First-principles data

- WYN3 in C2/m, (010) facet, 5.3 Å thick: DFT-HSE06 calculated bandgap 1.46 eV
- ordered LaAu2Zn1.5Cd0.5 in C222: DFT (LDA) (remark: doubtful: it includes the strain energy of another functional's geometry) formation enthalpy -0.52 eV atom⁻¹
- Li3Mg2Si5 in P4/mmm: r2SCAN, from the optical spectrum Drude plasma energy ħω_p 7.98 eV
- Mg2Na3SbO6 in C2/m: DFT-HSE06 calculated minimum direct band gap 5.28 eV, calculated fundamental gap including spin–orbit effects 5.14 eV, calculated direct band gap with SOC 5.27 eV
- Au3Cu5Pd3 in Cm: DFT-r2SCAN (remark: metallic, and in good metals electrons carry most of the heat) B/G 3.89, compressional wave velocity 4.12 km/s, transverse speed of sound 1.80 km/s, mean acoustic wave velocity 2.03 km/s, Debye temperature θD 250 K, glass limit of κ_lat 0.73 W/(m·K)
- Si0.6Ti0.4O1.22N0.52/gallium nitride: r2SCAN with hybrid band edges (remark: a learned potential made the glass; this method failed a lab check: barrier for electrons) electron injection barrier 1.453 eV
- Co2ZrGe in Fm-3m, (331) surface: DFT-r2SCAN specific surface energy 2.17 J/m²
- C12H12CoS in C2: r2SCAN+rVV10 stiffness matrix element C46 -0.3 GPa
- Mg3CaO4 in Cmmm, positive charge carriers (holes): r2SCAN + SOC maximum S²σ/τ at 300 K 13 ×10¹⁰ W/(m K² s), maximum S²σ/τ at 600 K 37 ×10¹⁰ W/(m K² s), maximum S²σ/τ at 900 K 56 ×10¹⁰ W/(m K² s)
- PdBaSi in P2_13, (111) facet, terminated by Si over 3 Pd: DFT-r2SCAN vacuum work function 3.36 eV
- RhScSr3O6 in R-3c, conduction electrons: HSE06 + SOC maximum S²σ/τ at 300 K 15 ×10¹⁰ W/(m K² s), maximum S²σ/τ at 600 K 21 ×10¹⁰ W/(m K² s), maximum S²σ/τ at 900 K 21 ×10¹⁰ W/(m K² s)
- ZrNiTe2 in Cmce: r2SCAN+rVV10 Zr quadrupolar coupling constant CQ (absolute value) 34.9 MHz, maximum zirconium nuclear quadrupole resonance (NQR) frequency 10.1 MHz
- C14H11ClN2OS in P-1: r2SCAN+rVV10 conduction-band effective mass 5.70 m_0
- Pr3Ru2Ge2 in Pbcm: DFT-r2SCAN density ρ 8.07 g cm⁻³, energy above the convex hull of competing phases 11 meV per atom, N(EF) 0.36 per eV per atom
- CdHg2Zn2Se5 in Imm2: DFT-r2SCAN conduction-band effective mass 0.05 m_0
- ordered Ge0.5Si0.5O2 in P2_1/c, (001) facet, 7.0 Å thick: AM05 surface ionization energy 6.88 eV
- NbSe2 in Pa-3: rVV10 average volume per atom 22.6 Å3/atom; vs experiment: NbSe2 (P-6m2): volume 21.56 Å³/atom (diffraction)
- La2PAs in P4/mmm: DFT-r2SCAN formation enthalpy -1.84 eV atom⁻¹
- Ba6P3N in R-3: r2SCAN+rVV10 main component Vzz of the EFG tensor at P 1.49 ×10²¹ V/m², EFG asymmetry parameter η at the P site 0.64
- 2D heterostructure WSi2N4/gallium telluride: r2SCAN+rVV10 interlayer binding energy 15.9 meV Å⁻², separation between the two sheets 3.64 Å, interlayer dipole step -0.111 eV
- MnPbLi2Br6 in R3: r2SCAN+U+rVV10 magnitude of the Mn spin magnetic moment with spin-orbit coupling 4.56 Bohr magnetons
- InZn2Sr2 in C2/c: DFT-r2SCAN Fermi-level DOS projected onto Sr 4d orbitals (per eV per Sr atom) 0.52, Fermi-level DOS projected onto Zn 3d orbitals (per eV per Zn atom) 0.005, Fermi-level DOS projected onto In 5s orbitals (per eV per In atom) 0.025, Fermi-level DOS projected onto In 5p orbitals (per eV per In atom) 0.46
- Hf3CrSe8 in R-3m, temp. 600 K: r2SCAN+rVV10 median velocity of phonons carrying heat along the worst-conducting direction 1.2 km/s, median τph (heat carriers, lowest-κ direction) 19 ps
- L12 Pd3Ti, (111) biaxial strain, ε = -1.5%: AM05 (remark: doubtful: the average over energy may be far from the value at the Fermi level itself, and can even change the other way) electronic DOS in a window of about ±0.2 eV centered on the Fermi energy 0.568 states/eV per atom